In the gas phase, O has a first ionisation energy of 13.62 eV as a free atom.

The measured first ionisation energy of Pt is 8.96 eV.